Crystal; Space group; System; Method; Remark; Result; experimental value
Ag1 Cu2 P1 S4; Pmn2₁; -0.8% biaxial strain in the (001) plane; HSE06; -; calculated direct band gap 2.631 eV; -
TaNO; C2/m; -; M06-HF; -; calculated direct band gap 8.976 eV; smallest direct gap = 2.59 eV (powder, optical)
AlGa3N4; Amm2; on the lattice of AlIn3N4; N12; -; calculated direct band gap 0.975 eV; AlGa3N4 (alloy, P63mc): band gap = 3.95 eV (film, 106 nm, 300 K, spectroscopic ellipsometry)
barium yttrium oxide; Fd3̄m; -; HISS+SOC; -; "calculated direct band gap 5.983 eV; harmonic average of the effective mass of holes over crystal directions 1.306 m₀; polycrystalline shear modulus in the Voigt-Reuss-Hill approximation 38.10 GPa; E_VRH 103.2 GPa; Poisson's ratio (Voigt–Reuss–Hill average) 0.354; longitudinal wave velocity of the polycrystalline aggregate 5.709 km s⁻¹"; BaY2O4 (orthorhombic, Pnma): Young's modulus = 108 GPa
ordered In₀.₅Al₀.₅Sb₀.₂₅As₀.₇₅; P3m1; -; HSE06; -; calculated direct band gap 0.806 eV; -
C1 F1 K1 O3 Sr1; P6̄m2; -3% biaxial strain in the (0001) plane, other dimensions held; PBEsol; -; calculated direct band gap 4.279 eV; unstrained C1 F1 K1 O3 Sr1 (P-6m2): optical gap = 6.36 eV (single crystal, UV transmission cut-off wavelength)
half-Heusler lithium zinc phosphide; -; at 6 GPa; rSCAN; -; calculated direct band gap 2.592 eV; -
F4 Hg1 Na2; C2/m; -; HSE06; -; calculated direct band gap 4.470 eV; -
ordered TiPtGe₀.₅Sn₀.₅; R3m; -; EV93; -; calculated direct band gap 1.174 eV; -
ordered Zn₀.₅Cd₀.₅Sn₂O₃; Pm; at 2.5 GPa; HSE06; -; calculated direct band gap 1.796 eV; -
barium monoxide; P6₃mc; on the lattice of PbO; DD-RSH-CAM; -; calculated direct band gap 5.529 eV; unstrained BaO (NaCl type, Fm-3m): smallest direct gap = 3.98 eV (single crystal, 2 K, direct gap at X point)
Ge2 Si1; P3m1; -2.25% biaxial strain in the (0001) plane; r2SCAN; -; calculated direct band gap 1.271 eV; -
B20 ruthenium monosilicide; -; +1.5% uniaxial strain along [001]; HSE06; -; "calculated direct band gap 0.850 eV; E(ε) − E(0) 2.022 meV atom⁻¹; tension-positive uniaxial stress 3.316 GPa"; unstrained RuSi (P213): band gap = 0.26 eV (electrical transport)
Au2 Se4 Si1 Zn1; Pmn2₁; -2% uniaxial strain along [001]; PBEsol; -; calculated direct band gap 0.795 eV; -
α-cristobalite GeO2; P41212; -2.4% uniaxial strain along [110]; evGW0@r2SCAN; -; calculated direct band gap 6.702 eV; unstrained GeO2 (rutile, P42/mnm): band gap = 4.6 eV
As1 Ga5 In1 Sb5; P3m1; on the lattice of InAl5AsSb5; r2SCAN; doubtful: the gap is so narrow that the bands may be crossed or inverted; calculated direct band gap 0.128 eV; -